DFT results

formula  space group  case  functional  remark  result  lab value
CaNi4Zn8  I4/mmm  -  r2SCAN  -  convex hull distance ΔE_hull 9 meV per atom; cohesive energy per atom 2.77 eV per atom; Fermi-level density of states 0.42 per eV per atom; Sommerfeld constant without mass enhancement 12.9 mJ/(mol K²); calculated density 7.37 g/cm^3  -
V6Mo5Rh  Immm  -  r2SCAN  -  convex hull distance ΔE_hull 0.0 meV per atom; cohesive energy per atom 5.35 eV per atom; Fermi-level density of states 0.54 per eV per atom; Sommerfeld constant without mass enhancement 15.4 mJ/(mol K²); calculated density 8.70 g/cm^3  -
MgRe2N4  Pbcn  -  r2SCAN, harmonic  -  r2SCAN first phonon gap ω_top/ω_bottom (no gap = 1) 1.09; vibrational zero-point energy at the r²SCAN level 85.6 meV per atom; r2SCAN phonon entropy Sph(298 K) 99.4 J/(mol K)  -
TiIrCoSi(110)  F-43m  6.3 Å film  PBEsol+DMFT  not the ground state  Sommerfeld coefficient 9.024 mJ/(mol K²)  -
CaLa2TiO6  P21/c  -  r2SCAN  -  heat capacity at constant volume (50 K) 36 J/(mol K); heat capacity at constant volume (100 K) 90 J/(mol K); heat capacity at constant volume (200 K) 167 J/(mol K); heat capacity at constant volume (298 K) 203 J/(mol K); heat capacity at constant volume (600 K) 236 J/(mol K); heat capacity at constant volume (1000 K) 244 J/(mol K)  -
Ag3SiSe4  Pmn21  -  r2SCAN+rVV10  -  convex hull distance ΔE_hull 43 meV per atom; cohesive energy per atom 3.38 eV per atom; Fermi-level density of states 0.58 per eV per atom; Sommerfeld constant without mass enhancement 10.88 mJ/(mol K²); calculated density 5.84 g/cm^3  -
2H-CuScO2  -  -  r2SCAN  -  heat capacity at constant volume (50 K) 16.0 J/(mol K); heat capacity at constant volume (100 K) 34.4 J/(mol K); heat capacity at constant volume (200 K) 62.8 J/(mol K); heat capacity at constant volume (298 K) 78.0 J/(mol K); heat capacity at constant volume (600 K) 93.2 J/(mol K); heat capacity at constant volume (1000 K) 97.2 J/(mol K)  -
Na9CoGe6O18  R3c  -  a learned potential, harmonic, at constant volume, on a structure that the potential relaxed and DFT didn't  -  harmonic heat capacity at 298 K by a learned potential 646 J/(mol K)  -
Sc5Mg2Rh2Ga  P4/mbm  -  r2SCAN  -  convex hull distance ΔE_hull 67 meV per atom; cohesive energy per atom 4.27 eV per atom; Fermi-level density of states 0.83 per eV per atom; Sommerfeld constant without mass enhancement 19.6 mJ/(mol K²); calculated density 4.36 g/cm^3  -
In4SnS4  Pa-3  -  r2SCAN, harmonic, at constant volume  -  r²SCAN-calculated harmonic lattice heat capacity Cv at 298 K 208.8 J/(mol K)  -
NbPdSi  Pnma  -  PET-OMAD-S (machine-learned potential)  -  frequency of the lowest Γ-point optical mode (negative values denote imaginary frequencies) 106.2 cm⁻¹; orientation-averaged linear thermal expansion coefficient αL(300 K) 9.235 ppm/K; Grüneisen parameter at 300 K 2.100; Cp(300 K) 68.64 J/(mol K); entropy at 298.15 K 84.30 J/(mol K)  -
Bi3InSn2Se8  C2/m  -  r2SCAN+rVV10  -  entropy of lattice vibrations at 50 K 125 J/(mol K); entropy of lattice vibrations at 100 K 287 J/(mol K); entropy of lattice vibrations at 200 K 503 J/(mol K); entropy of lattice vibrations at 298 K 637 J/(mol K); entropy of lattice vibrations at 600 K 878 J/(mol K); entropy of lattice vibrations at 1000 K 1056 J/(mol K)  -
Mg3Zr13  Amm2  -  r2SCAN  -  convex hull distance ΔE_hull 53 meV per atom; cohesive energy per atom 4.90 eV per atom; Fermi-level density of states 0.86 per eV per atom; Sommerfeld constant without mass enhancement 32.6 mJ/(mol K²); calculated density 5.64 g/cm^3  -
LuCo2Tl  Pmma  -  PBEsol, harmonic  -  upper bound over lower bound of the lowest phononic bandgap from DFT-PBEsol (taken as 1 without a gap) 1; PBEsol zero-point energy 23.8 meV per atom; vibrational contribution to the entropy at T = 298 K from DFT-PBEsol 162.0 J/(mol K)  -
ScPdGe  P-62m  -  r2SCAN with the coupling to phonons  -  γ (r2SCAN, with SOC correction if any) 7.44 mJ/(mol K²)  Sommerfeld coefficient 6.39 mJ/(mol K²) (from 1 to 5 K, from the heat capacity, on a polycrystal)
Sr2Ga5Sn  Cmcm  -  r2SCAN  -  convex hull distance ΔE_hull 62 meV per atom; cohesive energy per atom 3.11 eV per atom; Fermi-level density of states 0.30 per eV per atom; Sommerfeld constant without mass enhancement 5.60 mJ/(mol K²); calculated density 5.57 g/cm^3; ΔHf (incl. SOC) -0.476 eV per atom  -